DFT results

When Cs2RbNbBr8 (P2/m) is calculated with r²SCAN+rVV10, the energy spacing of the two uppermost valence bands is 0.31 eV.
We ran r²SCAN with HSE06 band edges on Ti on Si's site in HP2-SiS2 (P21/c) (site 4e at 0.37 0.13 0.0, in the growth that favours it most) and found that its defect formation energy of the 0 charge state for EF at the valence band edge is 0.75 eV, its defect formation energy of the -1 charge state for EF at the valence band edge is 3.73 eV and its defect formation energy of the -2 charge state for EF at the valence band edge is 8.06 eV.
We ran r²SCAN on Ba2Cd(HPO4)2(H2PO4)2 (P2_1/c) and found that its mean Bader atomic volume of barium is 24.2 Å^3, its mean Bader atomic volume of cadmium is 14.5 Å^3, its mean Bader atomic volume of hydrogen is 1.3 Å^3, its mean Bader atomic volume of phosphorus is 2.8 Å^3 and its mean Bader atomic volume of oxygen is 15.9 Å^3.
We ran r²SCAN on La3Pt6Ga2 (Im-3m) and found that its calculated E_gap with SO coupling is 0.00 eV.
When La2BeSb4 (P-4m2) is calculated with r²SCAN+rVV10, the La 5d PDOS at EF (states/eV/La atom) is 0.19, the La 4f PDOS at EF (states/eV/La atom) is 0.085, the Sb 5s PDOS at EF (states/eV/Sb atom) is 0.028 and the Sb 5p PDOS at EF (states/eV/Sb atom) is 0.38.
We ran r²SCAN+D4 on SiSe(021) surface (Cmc2_1) (remark: may be polar) and found that its specific surface energy is 0.2 J m⁻².
When VOCl (Pmmn) is calculated with rVV10, the V spin moment is 1.46 μ_B. As measured, VOCl (Pmmn) has an ordered moment of 1.3 μB (for V, 2 K, neutron powder diffraction).
When NbWMo2 (Fm-3m) (on the lattice of NbWCr2) is calculated with optB86b-vdW (remark: doubtful), the mean Fermi velocity ⟨vF⟩ is 7.393 10⁵ m/s.
We ran r²SCAN on Ti2IrO6 (P4_2/mnm) and found that its largest atomic magnetic moment is 0.44 μ_B, its saturation magnetisation μ_0M_s is 0.12 T, its magnitude of the spin polarisation P at the Fermi energy is 100 % and its lowest energy among non-FM spin configurations, referenced to FM is 15 meV per magnetic atom.
We ran PBEsol on CoPd2CuSn4 (P3m1) and found that its volume is 19 Å3/atom.
We ran HSE06 on HgFe2Br6Cl2 (P-3) and found that its calculated smallest direct band-gap energy Eg,dir is 2.57 eV and its calculated E_gap with SO coupling is 2.49 eV.
When Ir4Rh4Zn4Al3In (P-42m) is calculated with PBEsol, the formation enthalpy is -0.6 eV atom⁻¹.